Computed values

1. HfZrPt2Ge2 (101) (P-4m2, No. 115): DFT (r2SCAN) surface formation energy 1.82 J/m^2
2. ordered Sc0.5In0.5N (Pna21, No. 33): hybrid DFT (HSE06) calculated E_g^dir 3.38 eV, ρ_calc 5.25 g cm⁻³, ΔE vs. competing phases 183 meV atom⁻¹
3. Rb2HoBiS4 (P2/m, No. 10): r²SCAN+rVV10 m_e* 0.45 m_0
4. Ca8Pd2Al (C2/m): DFT (r2SCAN) Ca 3d contribution to N(E_F) in states per eV per Ca atom 0.44, Pd 4d contribution to N(E_F) in states per eV per Pd atom 0.055, Al 3p contribution to N(E_F) in states per eV per Al atom 0.98
5. In(101) grown on cubic CuI(111)B, fit 3: r²SCAN+rVV10 minimum distance across the interface d_min 2.56 Å, interface dipole potential -0.829 eV
6. CaCuScSe3 (P21/m, No. 11): DFT (r2SCAN) (remark: without LO-TO splitting) highest-frequency Γ mode without LO–TO splitting 273 cm⁻¹
7. Rb (Im-3m, No. 229): DFT (r2SCAN) mean atomic volume 94.9 Å^3/atom; vs expt.: volume 88.14 Å³/atom (77 K, diffraction)
8. CuAsF6 (P-31c): DFT (r2SCAN) conduction-band effective mass parallel to the ab plane 0.57 m_0, c-axis electron effective mass 0.63 m_0